Calculated properties

Li2Zr(CN2)3 in R-3c; r²SCAN; atomic volume: 11.6 Å³ per atom
trigonal Ag₃TlS₂ in P3̄m1, #164; GGA-PBE; volumetric mass density: 5.79 g/cm3; decomposition energy (negative if stable): 22 meV/atom; crystal binding energy relative to isolated atoms: 2.76 eV per atom
dolomite CaMgC2O6 in R-3; SCAN; m_e*: 1.65 mₑ
KLa2NiO5 in P21/c; r²SCANh; calculated VBM–CBM gap: 1.97 eV
cubic In₂RuLi in Fm3̄m, #225; r²SCAN; net magnetization: 0.00 μB per atom
(010) orthorhombic CuPd₃NiSr₅ surface in Cmc2₁, #36, nonmagnetic calculation; r²SCAN; work function φ: 2.30 eV
rhombohedral PbGe₃Te₄ in R3m, #160; r²SCAN; volumetric mass density: 6.24 g/cm3; crystal binding energy relative to isolated atoms: 3.05 eV per atom
cubic PtScAs in F4̄3m, #216; r²SCAN+D4; formation energy per atom: -1.26 eV per atom
tetragonal Fe₂CoF₆ in P4₂/mnm, #136; r²SCAN+U; largest atomic magnetic moment: 3.46 Bohr magnetons; magnetisation μ_0M: 0.00 T; ferromagnetic stabilization energy relative to the lowest competing magnetic order: -18 meV per magnetic atom
wurtzite ZnTe; GGA-PBEsol; m_e*: 0.09 mₑ [lab value: ZnTe (cubic, F-43m): electron mass = 0.122 m_e]
CsZnAuS2 in Cmme; r²SCAN+rVV10; formation energy per atom: -0.94 eV per atom
tetragonal Ba₂Ra₂P₂O in I4/mmm, #139; r²SCAN+rVV10; calculated VBM–CBM gap: 0.92 eV
hexagonal SrBaAsI in P6₃mc, #186; r²SCAN; volumetric mass density: 4.51 g/cm3; crystal binding energy relative to isolated atoms: 3.71 eV per atom
rock-salt ScSe, +1.5% strain applied along the [110] axis; GGA-PBEsol; calculated VBM–CBM gap: 0.00 eV
orthorhombic ordered Si₀.₅Ge₀.₅ in Pmma, #51; GGA-PBEsol; modulus of rigidity (Hill average): 56.27 GPa; aggregate Young's modulus Y (VRH): 137.1 GPa; Poisson's ratio from the Hill-averaged bulk and shear moduli: 0.218; Vickers hardness H_V from an empirical formula: 8.497 GPa; longitudinal sound speed in the polycrystalline material: 6.302 km/s
Zn2HfTiN4 in Pmn21; HSE06+D3; decomposition energy (negative if stable): 30 meV/atom
rhombohedral ZnV₂C in R3̄m, #166; r²SCAN; atomic volume: 11.8 Å³ per atom
cubic NiYSb in F4̄3m, #216; GGA-PBEsol; Poisson's ratio from the Hill-averaged bulk and shear moduli: 0.245; longitudinal sound speed in the polycrystalline material: 5.031 km/s; polycrystalline transverse sound velocity: 2.925 km/s; Θ_D (elastic): 352.7 K
λ-LaBO₃; r²SCAN; volumetric mass density: 5.30 g/cm3; decomposition energy (negative if stable): -69 meV/atom; crystal binding energy relative to isolated atoms: 7.07 eV per atom [lab value: LaBO3 (high-temperature monoclinic, P21/m): density = 5.12 g/cm³ (X-ray density)]
orthorhombic AlInPSb in Pmm2, #25; PBEsol+D3(BJ); minimum optical phonon frequency ω_min at the Γ point (imaginary modes negative): 58.93 cm^-1
AlLuO₃ perovskite; r²SCAN; net magnetization: 0.00 μB per atom
hexagonal ZnNaP in P6₃/mmc, #194; r²SCAN; formation energy per atom: -0.55 eV per atom
tetragonal PtNa₂H₄ in I4/mmm, #139, +2% biaxial strain in (001), no Poisson relaxation; HSE; calculated VBM–CBM gap: 3.27 eV
orthorhombic Nb₄O₉I₂ in Imm2, #44; HSE; calculated VBM–CBM gap: 1.91 eV
tetragonal AlB₂N₂P in I4̄m2, #119; GGA-PBE (remark: doubtful); one-third of the trace of the high-frequency dielectric tensor: 7.056; isotropically averaged refractive index n(λ → ∞): 2.656
triclinic CON₂S₂ in P1̄, #2; r²SCAN+D4; formation energy per atom: 0.03 eV per atom
nickeline (NiAs) in P63/mmc; PET-OMat-S (machine-learned potential); atomic volume: 14.4 Å³ per atom [lab value: volume = 14.07 Å³/atom (diffraction)]
trigonal ZnMg₂As₂ in P3m1, #156; HSE; formation energy per atom: -0.58 eV per atom
orthorhombic Pb₃Pd in Cmce, #64; r²SCAN; atomic volume: 26.2 Å³ per atom
rock-salt LiCl in Fm-3m; GGA-PBEsol; atomic volume: 16.2 Å³ per atom [lab value: volume = 17.00 Å³/atom (diffraction)]
tetragonal MnLi₄OF₄ in P4/nmm, #129; r²SCAN+U; atomic volume: 8.9 Å³ per atom
hexagonal VPbRbO₄ in P6₃, #173; r²SCAN; bulk elastic modulus: 29 GPa